| crystal | space group | system | functional | result | observed |
|---|---|---|---|---|---|
| Ca₂SiO₄ | P2₁2₁2₁ | - | a learned potential, harmonic, on a structure that the potential relaxed and DFT didn't | first phononic band gap edge ratio from a machine-learned interatomic potential (upper/lower, 1 when there is no gap) 1.04; zero-point vibrational energy (ZPVE) from a machine-learning interatomic potential 76.3 meV/atom; vibrational contribution to the entropy at T = 298 K (ML potential) 132.3 J/(mol K) | Ca2SiO4 (phase not stated): standard entropy 120.5 J/(mol K) (298 K) |
| BaCo2S2 | I4/mmm | double counting: fixed, kelvin: 600 | PBEsol+DMFT at 600 K with a fixed double counting | percentage of magnetic-ion-derived states at the poorer edge of the DMFT gap Eg, reported as 0 if Eg is zero or set by a wide band 0.0 %; electronic heat capacity coefficient by DMFT 93.0 mJ/(mol K²) | - |
| pyrite CoS₂ | - | double counting: fixed, kelvin: 300 | PBEsol+DMFT at 300 K with a fixed double counting, paramagnetic | DMFT spectral gap in the paramagnetic state 0.0 eV; m*/m_DFT from DMFT 3.6; Sommerfeld coefficient γ per formula unit from DMFT 22.9 mJ/(mol K²); largest long-lived local moment of the paramagnet along a single axis from dynamical mean-field theory 0.7 μB; highest DMFT-calculated instantaneous local moment along the quantization axis 1.52 μB | band gap 0 eV (a metal, no gap), Sommerfeld coefficient 21 mJ/(mol K²) (pyrite, single crystal) |
| fluorite-type ScH₂ | - | - | PET-OMAD-S (machine-learned potential) | lowest optical phonon frequency at Γ (imaginary shown as negative) 1045 1/cm; isotropically averaged linear thermal expansion coefficient (TEC) at room temperature 7.251 10⁻⁶/K; Grüneisen parameter at room temperature 1.097; isobaric heat capacity at room temperature 30.30 J/(mol K); entropy at 298.15 K 28.017 J/(mol K) | - |